CrTa2O5N (space group Pmn21) was studied in r2SCAN+U, where its number of electrons in occupied 3d states per Cr atom equals 4.1, its occupied Cr 3d band centre relative to the VBM equals -2.29 eV, its number of electrons in occupied 5d states per Ta atom equals 2.3, its occupied Ta 5d band centre relative to the VBM equals -4.42 eV, its number of electrons in occupied 2p states per O atom equals 4.9 and its occupied O 2p band centre relative to the VBM equals -3.63 eV. Within SevenNet-l3i5 (machine-learned potential), CaCuF4 (calcium copper fluoride) (space group #14) (remark: without LO-TO splitting) is found to have a highest-frequency Γ mode without LO–TO splitting of 478 1/cm. Within r2SCAN, LaRuIrB2 (lanthanum ruthenium iridium boride) (space group #119) is found to have a B0 of 134 GPa. Y2MnCrO6 (yttrium manganese chromium oxide) (space group #14) (300 K) was studied in r2SCAN+U, where its frequency at 50% cumulative lattice thermal conductivity for 100 nm grains equals 92 1/cm and its frequency at 90% cumulative lattice thermal conductivity for 100 nm grains equals 303 1/cm. The (011) surface of Sc2FeRu2Rh3B2 (space group Pbam) was studied in r2SCAN, where its E_surf equals 2.6 J m⁻². Cs3Sn2Br7 (cesium tin bromide) (space group #139) was studied in HSE06, where its calculated minimum vertical gap between the valence and conduction bands equals 1.30 eV, its calculated band-gap energy (incl. SOC) equals 1.08 eV and its calculated min. direct gap (incl. SOC) equals 1.08 eV. CsGe2Cl5 (space group #140) was studied in r2SCAN+rVV10, where its magnitude of the Ge quadrupole coupling constant equals 71.6 MHz and its Ge NQR frequency ν_NQR (highest line) equals 11.6 MHz. Within PBEsol, VGe2 (vanadium digermanide) (space group #180) (+1% equibiaxial strain in (0001)) is found to have a strain energy of 2.733 meV/atom and a mean biaxial stress (tension positive) of 3.109 GPa. Ag8Ge4TeSe4S7 (space group #1) was studied in r2SCAN, without spin-orbit coupling, at 300 K, where its DOS effective mass of electrons mde equals 0.16 m_0 and its DOS effective mass md* for holes equals 2.41 m_0. A sulfur-on-aluminum antisite (SAl) in Al2S3 (aluminium sulfide) (space group #141) (16h site at (0, 0.02, 0.67)) was studied in r2SCAN with HSE06 band edges, where its zero-phonon line for hole capture in charge state -1 equals 1.40 eV. Ca2BiVO6 (calcium bismuth vanadium oxide) (space group #36) was studied in r2SCAN, where its one-dimensional r.m.s. amplitude of vibration of calcium atoms at 0 K equals 0.050 Å, its one-dimensional r.m.s. amplitude of vibration of bismuth atoms at 0 K equals 0.031 Å, its one-dimensional r.m.s. amplitude of vibration of vanadium atoms at 0 K equals 0.040 Å and its one-dimensional r.m.s. amplitude of vibration of oxygen atoms at 0 K equals 0.062 Å. the V-Al compound V5Al (space group #65) (pressurized to 10 GPa) was studied in r2SCAN, where its lowest optical-branch frequency at the BZ center (negative for an imaginary mode) equals 158.9 1/cm. Within r2SCAN, sibirskite (CaBO2(OH)) is found to have a minimum H–O interatomic distance of 1.01 Å, a minimum B–O interatomic distance of 1.36 Å and a minimum Ca–O interatomic distance of 2.32 Å. CIF3 (trifluoroiodomethane) (space group #36) (-0.75% equibiaxial strain in (010)) was studied in SevenNet-0+D3(BJ) (machine-learned potential), where its mean atomic volume equals 20 Å^3/atom. Within HSE06, the (100) facet of YFe2Ge2 (yttrium iron germanide) (space group #139) (3.9 Å thick film) (remark: doubtful) is found to have a WF of 4.3 eV. Within r2SCAN, ordered Ba0.5Sr0.5Au2 (space group #71) is found to have a mean Bader atomic volume of barium of 25.5 Å^3, a mean Bader atomic volume of strontium of 19.5 Å^3 and a mean Bader atomic volume of gold of 29.1 Å^3. BaSrCuGeSi2 (space group #69) was studied in r2SCAN, where its ε2 at 0.5 eV excluding the intraband (Drude) term equals 10, its ε2 at 0.75 eV excluding the intraband (Drude) term equals 10, its ε2 at 1 eV excluding the intraband (Drude) term equals 19, its ε2 at 1.25 eV excluding the intraband (Drude) term equals 12, its ε2 at 1.5 eV excluding the intraband (Drude) term equals 13 and its ε2 at 2 eV excluding the intraband (Drude) term equals 13. Within r2SCAN, Y2Ir3PtSi4 (yttrium iridium platinum silicide) (space group #115) (remark: metallic, and in good metals electrons carry most of the heat) is found to have a Pugh's ratio B/G of 2.55, a longitudinal sound velocity of 5.20 km/s, a S-wave velocity VS of 2.64 km/s, a Debye velocity of 2.96 km/s, a Debye temperature of 345 K and a minimum lattice thermal conductivity of 0.89 W/(m K). IrTa(PO4)3 (space group #1) was studied in r2SCAN and HSE06, where its max. longitudinal piezo coefficient e equals 0.49 C/m², its max. longitudinal piezo coefficient d equals 3.6 pC/N, its largest shear piezoelectric strain coefficient equals 7.9 pC/N, its magnitude of dh equals 2.7 pC/N, its highest longitudinal piezoelectric coefficient g equals 42.1 mV m/N and its highest electromechanical coupling constant K² (thickness mode) equals 1.9 %. NaInS2 (sodium indium sulfide) (space group #166) was studied in r2SCAN, where its F_vib including zero-point energy at 50 K equals 33 meV/atom, its F_vib including zero-point energy at 100 K equals 30 meV/atom, its F_vib including zero-point energy at 200 K equals 12 meV/atom, its F_vib including zero-point energy at 298 K equals -16 meV/atom, its F_vib including zero-point energy at 600 K equals -145 meV/atom and its F_vib including zero-point energy at 1000 K equals -375 meV/atom. Within r2SCAN+rVV10, LiPb2GaCl6 (space group R3) is found to have a mean atomic volume of 28 Å^3/atom. Rb2Li2ZnCdSe4 (space group C222) (on the lattice of Rb2Li2MgZnSe4) was studied in PBEsol, where its total (electronic + ionic) dielectric constant equals 11. Within r2SCAN, NdRhSi2 (neodymium rhodium silicide) (space group #63) is found to have a ratio of absorption cross-section to particle volume for a small sphere suspended in water at wavelengths of 400 to 700 nm of 19 μm²/μm³ and a ratio of absorption cross-section to particle volume for a small sphere suspended in water at wavelengths of 700 to 1350 nm of 7.9 μm²/μm³. CoPa2ZrS5 (space group Cmc21) was studied in r2SCAN, where its plasma energy ħω_p equals 1.51 eV, its Fermi-surface rms average of vF equals 2.16 ×10⁵ m/s, its electrical resistivity times electron MFP equals 52.7 ×10⁻¹⁶ Ω m², its lowest plasma frequency ωp equals 0.46 eV, its ħω_p (max) equals 2.41 eV and its ρ × λ (best axis) equals 22.1 ×10⁻¹⁶ Ω m². Within r2SCAN, NaFeCuAsTe (space group P3m1) is found to have a magnetic moment per atom of 0.0 Bohr magnetons per atom. NaSn2As2 (sodium tin arsenide) (space group #166) was studied in LDA (remark: doubtful: it includes the strain energy of another functional's geometry), where its E_f equals -0.3 eV atom⁻¹. CuAlGaO4 (copper aluminum gallium oxide) (space group #74) was studied in MACE-MPA-0 (machine-learned potential), where its GH equals 59.98 GPa, its VRH Young's modulus equals 160.1 GPa, its highest phonon frequency at q = 0 for the cell used in the calculation equals 631.4 1/cm, its VRH Poisson's ratio equals 0.335, its longitudinal acoustic velocity (polycrystalline average) equals 6.806 km/s and its polycrystalline shear wave velocity equals 3.393 km/s. Within r2SCAN+rVV10 shifted to the HSE06 gap, C24H26N8 (space group P-1) is found to have a n∞ of 1.78, an electronic contribution to the dielectric constant of 3.18, a refractive index at a wavelength of 589 nm of 1.83, a birefringence in the long-wavelength limit of 0.437, a Δn(589 nm) of 0.497 and a constringence of 20. A two-dimensional crystal of Bi2Sb2S3Te3 (space group #10) (1L nanosheet) was studied in r2SCAN+D4, where its cleavage energy equals 0.2 J m⁻². Within r2SCAN, the Hf-Ta-Nb compound HfTa4Nb2 (space group #40) is found to have a D(EF) with spin-orbit interaction of 0.66 per eV per atom and a cohesion energy calculated with SO coupling of 6.89 eV atom⁻¹. Within r2SCAN+rVV10, NaGaSi2O6 (space group C2/c) is found to have a mean atomic volume of 10 Å^3/atom. Measurements on it find a volume of 10.40 Å³/atom (110 K, diffraction). Within r2SCAN, the ordered Ca2Ge0.5Si0.5 (0001) surface (space group #166) (Ca-terminated, with Ge beneath, from the bulk band edges) is found to have a valence band maximum below the vacuum level of 3.0 eV.